compound  symmetry  case  functional  remark  result  observed
KCu4(PO4)3  P-1  -  DFT (r2SCAN)  -  valence band effective density of states N_v at 300 K 1e+21 cm⁻³; valence-band separation E_v1 − E_v2 within the VBM spin channel 0.00 eV; energy separation between the spin-up and spin-down valence-band maxima 0.13 eV  -
calciotantite (CaO11Ta4)  -  on the r2SCAN structure  r2SCAN with its own U and V  -  computed E_g 4.93 eV  band gap 4.4 eV (powder)
Nd2PmIn3Te6  C2/m  -  r2SCAN+rVV10  4f levels left out  computed band gap including spin-orbit coupling 0.00 eV  -
RhScZn  No. 63  -  DFT (r2SCAN)  -  zz component of the Zn electric-field-gradient tensor in its principal axis system 8.53 ×10²¹ V/m²; asymmetry parameter η of the Zn EFG tensor 0.25; magnitude of the Zn quadrupole coupling constant 25.2 MHz; highest zero-field quadrupole resonance frequency of the Zn nuclei 7.46 MHz  -
BBe2F2O3Tl  No. 155  -  DFT (r2SCAN)  -  energy offset between the first and second valence bands 0.82 eV  -
amorphous Al2O3  -  Ta on Al's site  hybrid DFT (HSE06)  this method missed its lab check; a learned potential made the glass; often inside a band  site-to-site standard deviation of the vertical transition level (+1 → 0) relative to the valence band maximum 0.14 eV; site-to-site standard deviation of the vertical transition level (0 → -1) relative to the valence band maximum 0.31 eV  -
CsLiO2Rb2  No. 58  -  DFT (r2SCAN)  -  r2SCAN gap without SOC 2.29 eV  -
Ge4P3  R-3m  -  r2SCAN+rVV10  -  L* value 89; a* (CIELAB colour) -1; CIELAB b* -1; C* 1  -
Br6CdGeTl2  No. 146  -  r2SCAN+rVV10  -  average QTAIM charge of Tl 0.73 e; average QTAIM charge of Cd 1.08 e; average QTAIM charge of Ge 1.04 e; average QTAIM charge of Br -0.60 e  -
Au3Ba2Ga5  No. 72  -  DFT (r2SCAN)  -  shear modulus G 27 GPa; Young's modulus (Y) 72 GPa  -
CaMg2Pd2  I4/mmm  -  DFT (r2SCAN)  -  plasma energy 5.62 eV; root mean square (RMS) electron velocity on the Fermi surface 8.74 ×10⁵ m/s; figure of merit ρ_0λ 14.3 ×10⁻¹⁶ Ω m²; minimum plasma frequency 5.19 eV; maximum plasma frequency 6.38 eV; resistivity scaling figure of merit ρλ for the best axis 11.5 ×10⁻¹⁶ Ω m²  -
MnO24P6Sn2Ti3  No. 146  -  r2SCAN+U  -  incompressibility 50 GPa  -
ClGaI  No. 12  -  r2SCAN+rVV10  -  magnitude of the I quadrupole coupling constant 805 MHz; highest zero-field quadrupole resonance frequency of the I nuclei 235 MHz; zz component of the Cl electric-field-gradient tensor in its principal axis system 17.9 ×10²¹ V/m²; asymmetry parameter η of the Cl EFG tensor 0.00; magnitude of the Cl quadrupole coupling constant 35.4 MHz; highest zero-field quadrupole resonance frequency of the Cl nuclei 17.7 MHz  -
La2Rh3Sb4Sc  No. 115  -  DFT (r2SCAN)  -  real part ε_1 of the complex permittivity for 633 nm light 5.4; ε″(633 nm) 14  -
Al9CaLa2  No. 166  -  DFT (r2SCAN)  metallic, and in good metals electrons carry most of the heat  ratio of bulk to shear moduli (K/G) 2.20; speed of sound (longitudinal) 5.46 km/s; sound velocity v_T (shear mode) 2.90 km/s; Debye sound velocity v_D 3.24 km/s; Debye temperature T_D 350 K; κ_ph,min 0.82 W/(m K)  -
ORuY3  No. 62  -  DFT (r2SCAN)  -  computed E_g 0.00 eV  -
Sc8NiGa2  C2/m  -  DFT (r2SCAN)  -  Sc 3d orbital occupancy per atom 1.9; occupied Sc 3d band center relative to the Fermi level -1.29 eV; Ni 3d orbital occupancy per atom 8.8; occupied Ni 3d band center relative to the Fermi level -2.43 eV; Ga 4s orbital occupancy per atom 1.3; occupied Ga 4s band center relative to the Fermi level -6.56 eV  -
Ti7Mn4Co4Ga  P-43m  -  DFT (r2SCAN)  -  shear modulus G 102 GPa; Young's modulus (Y) 262 GPa  -
Ag2GaMgS4  No. 82  -  DFT (r2SCAN)  -  mean atomic volume 22.2 Å3/atom  -
cubic perovskite O3PbSn  No. 221  -  DFT-LDA  -  conduction-band effective mass 0.23 m₀  -
HfK2Li2Se4  No. 12  -  DFT (r2SCAN)  -  incompressibility 34 GPa  -
Al2Am2O7Si  No. 4  -  DFT (r2SCAN)  -  net spin magnetisation including spin-orbit coupling 13.71 μB per formula unit  -
SnV8(101) surface  No. 139  11.5 Å film  r2SCAN+SOC  -  electron work function 3.65 eV  -
tetragonal O3PbTi  No. 99  -  HSE06+BSE  doubtful: the result may have an error that comes from the set-up or the analysis  binding energy E_b of the lowest-energy direct exciton 0.452 eV  -
HgMg2Te3  No. 9  -  DFT (r2SCAN)  -  conduction-band effective mass 0.17 m₀  -
LaBi2  P4/nmm  -  DFT (PBEsol)  -  mean atomic volume 31.8 Å3/atom  -
BiScSe3  No. 160  at 300 K  r2SCAN+rVV10  -  median group velocity of heat-carrying phonons along the direction of highest thermal conductivity 1.4 km/s; τ_median of heat carriers along the axis of largest κ 15 ps  -
FeRhV2  No. 123  -  DFT (r2SCAN)  -  L* value 80; a* (CIELAB colour) 3; CIELAB b* 3; C* 5  -
Ag3F7Zr  No. 8  -  DFT (r2SCAN)  -  enthalpy of formation -2.48 eV/atom  -
beta-K2Te2  -  holes in the valence band  HSE06 + spin-orbit coupling  -  Seebeck coefficient S at T = 600 K and doping concentration 1e+18 cm⁻³ 535 μV/K; Seebeck coefficient S at T = 600 K and doping concentration 1e+19 cm⁻³ 339 μV/K; Seebeck coefficient S at T = 600 K and doping concentration 1e+20 cm⁻³ 159 μV/K  -
Cr4Se8Sn  No. 216  at 600 K  DFT (r2SCAN)  -  3rd-order/2nd-order force ratio in percent for thermal displacements with classical statistics 25; four-phonon share of heat-carrying phonon scattering in per cent 7; off-diagonal contribution to lattice thermal conductivity in percent 5  -
O6TiZr2  No. 136  -  DFT (r2SCAN)  -  rms displacement of O along one axis at 0 K 5.5 pm; rms displacement of O along one axis at 300 K 7.6 pm; rms displacement of Ti along one axis at 0 K 4.1 pm; rms displacement of Ti along one axis at 300 K 7.1 pm; rms displacement of Zr along one axis at 0 K 3.5 pm; rms displacement of Zr along one axis at 300 K 6.9 pm  -